DFT results

When InOBr (indium oxybromide) [#59] is calculated with r2SCAN+rVV10, the average volume per atom is 21.2 A^3/atom.

We ran r2SCAN+D3(BJ) on TaNb₂S₆ [#8] and found that its average volume per atom is 19.4 A^3/atom.

We ran DFT-r2SCAN on Ti₆NiGa₂ [#189] and found that its average volume per atom is 16.0 A^3/atom.

We ran r2SCAN+rVV10 on LiPbBrCl₂ [#63] and found that its average volume per atom is 25.6 A^3/atom.

We ran HSE12s on CuBO₂ [#12] and found that its average volume per atom is 11.2 A^3/atom.

When CaMg₂As₂ [#164] is calculated with optPBE-vdW, the average volume per atom is 23.8 A^3/atom. Experiment gives it a volume of 23.26 Å³/atom (diffraction).

When Mg₂KGaS₄ [#121] is calculated with PBE0, the average volume per atom is 23.4 A^3/atom.

When LuScInF₇ [#38] is calculated with r2SCAN+SOC, the average volume per atom is 15.3 A^3/atom.

We ran DFT-r2SCAN on L12 Ni₃Ge [#221] and found that its average volume per atom is 11.0 A^3/atom.

We ran DFT-r2SCAN on LaPd₄Au [#216] and found that its average volume per atom is 18.3 A^3/atom.

When cristobalite-like germanium diselenide [#122] is calculated with r2SCAN+rVV10, the average volume per atom is 27.0 A^3/atom.

When Ta₂Ti₂Ru [#139] is calculated with DFT-r2SCAN, the average volume per atom is 16.6 A^3/atom.

We ran r2SCAN+U on Cu₃Co(OH)₆Cl₂ [#12] and found that its average volume per atom is 10.5 A^3/atom.

When La₂Pd₃Ge₅ [#72] is calculated with DFT-r2SCAN, the average volume per atom is 19.6 A^3/atom.

When Ba₂ZrNbO₆ [#123] ((1,1) superlattice) is calculated with optB88-vdW, the average volume per atom is 14.6 A^3/atom.

We ran DFT-HSE06 on NbMoCu₂Al₄ [#115] and found that its average volume per atom is 14.7 A^3/atom.

We ran r2SCAN+rVV10 on RbTl2NpCl8 [P2/m] and found that its average volume per atom is 30.9 A^3/atom.

When KPd₅As₃ [#63] is calculated with DFT-r2SCAN, the average volume per atom is 18.8 A^3/atom.

When Nb₄CuGa [#97] is calculated with DFT-PBEsol, the average volume per atom is 16.2 A^3/atom.

When YFe₄P₁₂ [#204] is calculated with DFT-r2SCAN, the average volume per atom is 13.7 A^3/atom.

When ScSnO [#129] is calculated with DFT-PBEsol, the average volume per atom is 17.1 A^3/atom.

When ZnCoSe2 [P-4m2] is calculated with r2SCAN+rVV10, the average volume per atom is 21.7 A^3/atom.

When CaMgPb₂P₄ [#82] ((1,1) superlattice) is calculated with DFT-PBEsol, the average volume per atom is 28.3 A^3/atom.

We ran PET-MAD-S 1.6 (machine-learned potential) on W₅Sn [#65] and found that its average volume per atom is 16.5 A^3/atom.